Simulation summary

According to r2SCAN+U+rVV10, Co2CrI6 (Pnnm) has a maximum local magnetic moment of 3.70 μ_B, a volume magnetization μ_0M of 0.00 T and a FM stabilisation energy against the most favourable competing order of -32 meV per magnetic atom.

According to r2SCAN meta-GGA, Na3Fe4O8 (R-3m) has a maximum local magnetic moment of 3.90 μ_B, a volume magnetization μ_0M of 0.07 T and a spin polarization ratio at the Fermi energy (absolute value) of 100 %.

At the r2SCAN meta-GGA level, BaLaCuNiO5 (P4/mmm, #123) shows a maximum local magnetic moment of 0.88 μ_B, a volume magnetization μ_0M of 0.06 T, a spin polarization ratio at the Fermi energy (absolute value) of 33 % and a FM stabilisation energy against the most favourable competing order of 64 meV per magnetic atom.

According to GGA-PBE, EuRe2B6 (Cmmm, #65) has a maximum local magnetic moment of 6.49 μ_B, a volume magnetization μ_0M of 0.00 T, a spin polarization ratio at the Fermi energy (absolute value) of 0.0 % and a FM stabilisation energy against the most favourable competing order of -1 meV per magnetic atom.

According to r2SCAN meta-GGA, Yb3LuPd4 (Im-3m, #229) (remark: the magnetic order is undecided) has a maximum local magnetic moment of 0.33 μ_B, a volume magnetization μ_0M of 0.03 T, a spin polarization ratio at the Fermi energy (absolute value) of 28 % and a FM stabilisation energy against the most favourable competing order of 0.0 meV per magnetic atom.

At the r2SCAN+U level, Sr3Co2O6 (C2/c, #15) shows a maximum local magnetic moment of 2.76 μ_B, a volume magnetization μ_0M of 0.00 T and a FM stabilisation energy against the most favourable competing order of -132 meV per magnetic atom. Experiment gives Sr3Co2O6 (R-3c) a saturation moment per atom of 0.4091 μB (powder, in a saturating field, SQUID magnetometry).

According to r2SCAN+U, NaFeZr2F11 (C2/m) (remark: the magnetic order is undecided) has a maximum local magnetic moment of 3.48 μ_B, a volume magnetization μ_0M of 0.00 T and a FM stabilisation energy against the most favourable competing order of 0.0 meV per magnetic atom.

At the r2SCAN+U level, RbCr2SbO6 (Cmcm) shows a maximum local magnetic moment of 2.47 μ_B, a volume magnetization μ_0M of 0.00 T and a FM stabilisation energy against the most favourable competing order of -8 meV per magnetic atom.

At the r2SCAN meta-GGA level, Fe2Be3Ga (R-3m, #166) shows a maximum local magnetic moment of 2.70 μ_B, a volume magnetization μ_0M of 0.96 T, a spin polarization ratio at the Fermi energy (absolute value) of 17 % and a FM stabilisation energy against the most favourable competing order of 124 meV per magnetic atom.

At the r2SCAN+U level, Ca3Fe2O5 (P1, #1) shows a maximum local magnetic moment of 3.42 μ_B, a volume magnetization μ_0M of 0.38 T and a FM stabilisation energy against the most favourable competing order of -9 meV per magnetic atom.

At the r2SCAN meta-GGA level, NaTcO(AsO4) (Pnma, #62) shows a maximum local magnetic moment of 1.48 μ_B, a volume magnetization μ_0M of 0.00 T and a FM stabilisation energy against the most favourable competing order of -166 meV per magnetic atom.

At the r2SCAN+U+rVV10 level, Mn2FeCl6 (P21212, #18) shows a maximum local magnetic moment of 4.47 μ_B, a volume magnetization μ_0M of 0.00 T and a FM stabilisation energy against the most favourable competing order of -33 meV per magnetic atom.